| Formula | Symmetry | System | Functional | Result | observed |
|---|---|---|---|---|---|
| filled skutterudite LaOs4P12 | Im-3 | - | r²SCAN | bulk modulus 186 GPa | bulk modulus = 190 GPa (powder, high-pressure synchrotron XRD) |
| Sc₅SbTe₄ | I4/m | - | r²SCAN+rVV10 | states at Fermi level with spin-orbit coupling 0.68 per eV per atom | - |
| KY(BH₄)₄ | Cmcm | n-type carriers | r²SCAN+SOC | highest power factor over relaxation time (300 K) 9.5 ×10¹⁰ W/(m K² s); highest power factor over relaxation time (600 K) 17 ×10¹⁰ W/(m K² s); highest power factor over relaxation time (900 K) 19 ×10¹⁰ W/(m K² s) | - |
| Ru₂HfIn | P4/mmm | - | r²SCAN | interband ε2 (0.5 eV) 36; interband ε2 (0.75 eV) 18; interband ε2 (1 eV) 8.9; interband ε2 (1.25 eV) 11; interband ε2 (1.5 eV) 10; interband ε2 (2 eV) 16 | - |